Computed values

compound, symmetry, functional, result, experiment
Pt6MnSb, P4/mmm, r2SCAN + SOC, MAE per unit volume 2.79 MJ/m³; magnetic anisotropy energy (MAE) 2.2 meV per magnetic atom, -
Ga3Rh4V, P4/mmm, r2SCAN + SOC, MAE per unit volume 0.38 MJ/m³; magnetic anisotropy energy (MAE) 0.26 meV per magnetic atom, -
Zr3NbCo8, R3m, r2SCAN + SOC, MAE per unit volume 0.50 MJ/m³; magnetic anisotropy energy (MAE) 0.064 meV per magnetic atom; μ₀H_a 1.8 T; dimensionless magnetic hardness (κ) 1.17; theoretical maximum energy product 92 kJ/m³; spin magnetization μ₀M 0.68 T, -
AlPd14Fe, P4/mmm, r2SCAN + SOC, MAE per unit volume -0.31 MJ/m³; magnetic anisotropy energy (MAE) -0.46 meV per magnetic atom; spin magnetization μ₀M 0.32 T, -
Pd3Ni4V, I4/mmm, r2SCAN + SOC, MAE per unit volume 0.15 MJ/m³; magnetic anisotropy energy (MAE) 0.093 meV per magnetic atom, -
Ga3FeMg2, Cmcm, r2SCAN + SOC, MAE per unit volume 0.18 MJ/m³; magnetic anisotropy energy (MAE) 0.11 meV per magnetic atom; μ₀H_a 1.8 T; dimensionless magnetic hardness (κ) 1.91; theoretical maximum energy product 13 kJ/m³; spin magnetization μ₀M 0.25 T, -
RuMnTlO6, P312, r2SCAN + SOC, MAE per unit volume 1.54 MJ/m³; magnetic anisotropy energy (MAE) 0.50 meV per magnetic atom, -
CrMn3Te4, P-3m1, r2SCAN + SOC, MAE per unit volume -0.67 MJ/m³; magnetic anisotropy energy (MAE) -0.20 meV per magnetic atom; spin magnetization μ₀M 0.06 T, -
IrRhCr2, Pmm2, r2SCAN + SOC, MAE per unit volume 5.41 MJ/m³; magnetic anisotropy energy (MAE) 0.91 meV per magnetic atom, -
AuIrNi, P4/nmm, r2SCAN + SOC, MAE per unit volume 1.98 MJ/m³; magnetic anisotropy energy (MAE) 0.52 meV per magnetic atom, -
Fe3Ni7, C2/m, r2SCAN + SOC, MAE per unit volume 0.15 MJ/m³; magnetic anisotropy energy (MAE) 0.010 meV per magnetic atom; μ₀H_a 0.25 T; dimensionless magnetic hardness (κ) 0.29; theoretical maximum energy product 253 kJ/m³; spin magnetization μ₀M 1.52 T, "Fe0.3Ni0.7 (alloy, Fm-3m): magnetic anisotropy constant = 0.0007 MJ/m³ (293 K, K1; composition in %), saturation moment per atom = 1.26 μB (magnetisation)"
Mn2La4As5, P-3m1, r2SCAN + SOC, MAE per unit volume -0.23 MJ/m³; magnetic anisotropy energy (MAE) -0.21 meV per magnetic atom, -